Calculated properties

Ba3SnGe2O8 [P-3m1, #164]
functional: HSE06
calculated band gap Eg: 3.47 eV

ordered CaIn0.8Al0.2 [P4/mmm, #123], in the Ca5Mg4Al lattice
functional: r²SCAN+SOC
calculated band gap Eg: 0.00 eV

tusionite (MnSn(BO3)2)
functional: GW (G₀W₀@r²SCAN)
calculated band gap Eg: 4.82 eV

epsilon-Bi2O3 [Pccn]
functional: r²SCANh
calculated band gap Eg: 3.29 eV
expt.: Bi2O3 (α, P21/c): band gap 2.84 eV (powder)

CuIn3P2Te2 [P-4m2]
functional: HISS
calculated band gap Eg: 1.24 eV

Ca4SbTe3 [Pm-3m, #221]
functional: r²SCAN+rVV10
calculated band gap Eg: 0.00 eV

K3NpO2F5 [I41/amd, #141]
functional: HSE06
calculated band gap Eg: 3.99 eV

Y3Pd4 [R-3, #148], NSP calculation
functional: r²SCAN
calculated band gap Eg: 0.00 eV

Th3P4-type Th3Sb4
functional: HSE06
calculated band gap Eg: 0.24 eV

Sm2OS2 [P21/c, #14]
functional: HSE06
remark: 4f levels left out
calculated band gap Eg: 3.37 eV

ordered Cd0.2Zn0.8Se [R3m, #160], biaxially strained by -1.5% in the (0001) plane
functional: HSE06
calculated band gap Eg: 1.87 eV
expt.: Cd0.2Zn0.8Se (alloy, zincblende, F-43m): band gap 2.37 eV (film, 300 K, spectroscopic ellipsometry)

Fr2IrCl6 [Fm-3m, #225]
functional: HSE06
calculated band gap Eg: 1.26 eV

MgSc2HfN4 [P2/m, #10]
functional: HSE06
calculated band gap Eg: 0.74 eV

BaSr2Ti3O9 [P4/mmm, #123], biaxially strained by +3% in the (100) plane
functional: HSE06
calculated band gap Eg: 3.10 eV

TbAl2Ge2 [P-3m1]
functional: HISS
calculated band gap Eg: 0.00 eV

grandidierite MgAl3SiO6(BO3)
functional: HSE06
calculated band gap Eg: 6.75 eV

Sc4AuSnO [Cmcm, #63]
functional: r²SCAN
calculated band gap Eg: 0.00 eV

UBi [R-3m, #166]
functional: r²SCAN+rVV10
calculated band gap Eg: 0.00 eV

ordered Mg0.5Zn0.5O [P-3m1, #164], +0.5% axial strain in the [0001] direction
functional: DD-r²SCANH
calculated band gap Eg: 4.80 eV
expt.: Mg0.5Zn0.5O (alloy): band gap 4.5 eV (film, metastable solid solution)

Ni2P [I4/mcm, #140]
functional: BEEF-vdW
calculated band gap Eg: 0.00 eV
expt.: Ni2P (P-62m): band gap 0 eV (metallic, no gap)

RbSrIrH6 [F-43m, #216]
functional: HSE06
calculated band gap Eg: 4.45 eV

Ba(IO3)2·H2O [C2/c, #15]
functional: HSE06, corrected for spin-orbit coupling
calculated band gap Eg: 5.28 eV

C4H10O [P1, #1]
functional: DD-PBE0
calculated band gap Eg: 10.09 eV

chalcopyrite ZnSiP2 [I-42d, #122]
functional: HSEsol
calculated band gap Eg: 1.87 eV
expt.: band gap 2.2 eV (approximate value)